Computed values

Task: estimate the HSE06 result for lead metavanadate (P3̄1m, #162).
Answer: ΔEf -2.06 eV atom⁻¹
Experiment gives PbV2O6 (Pnma) a formation enthalpy of -1842 kJ/mol (room-temperature solution calorimetry).

Task: estimate the r2SCAN result for Mo₉Si (P1̄, #2).
Answer: ΔEf -0.06 eV atom⁻¹

Task: estimate the r2SCAN result for ZrIrP (Pnma).
Answer: ΔEf -1.26 eV atom⁻¹

Q: What does r2SCAN+rVV10 give for ordered InP₀.₄Sb₀.₆ (R3m, #160)?
A: The ΔEf is -0.20 eV atom⁻¹.

Q: What does r2SCAN+D4 give for B2 RuAl (Pm-3m)?
A: The ΔEf is -0.72 eV atom⁻¹.
When RuAl (Pm-3m) is measured, the formation enthalpy is -124 kJ/mol (by direct synthesis calorimetry).

Q: What does r2SCAN give for Ta₅Ni₄P₄ (I4/m, #87)?
A: The ΔEf is -0.84 eV atom⁻¹.

Task: estimate the MACE-MPA-0 (machine-learned potential) result for PbGeTeO6 (P312).
Answer: ΔEf -1.51 eV atom⁻¹

Task: estimate the r2SCAN+rVV10 result for CaIn₃Bi₄ (C2/m, #12).
Answer: ΔEf -0.18 eV atom⁻¹

Q: What does r2SCAN give for Zr₂Ni₂AlSb (I4̄2d, #122)?
A: The ΔEf is -0.77 eV atom⁻¹.

Task: estimate the r2SCAN+rVV10 result for TeSe (P3₁21, #152).
Answer: ΔEf -0.02 eV atom⁻¹

Task: estimate the r2SCAN+rVV10 result for Cs2SnTe4 (Pnma).
Answer: ΔEf -0.78 eV atom⁻¹

Task: estimate the PBEsol result for Y₃NiAl₅ (P6̄2m, #189).
Answer: ΔEf -0.58 eV atom⁻¹

Task: estimate the r2SCAN result for KAmO₃ (Pm3̄m, #221).
Answer: ΔEf -2.42 eV atom⁻¹

Q: What does r2SCAN give for Mg2Cu2Si (C2/c)?
A: The ΔEf is -0.14 eV atom⁻¹.

Q: What does r2SCAN+rVV10 give for Ba₂InTeS₅ (Cmc2₁, #36)?
A: The ΔEf is -1.33 eV atom⁻¹.

Q: What does HSE06 give for LaRuRh (Imma, #74)?
A: The ΔEf is -0.51 eV atom⁻¹.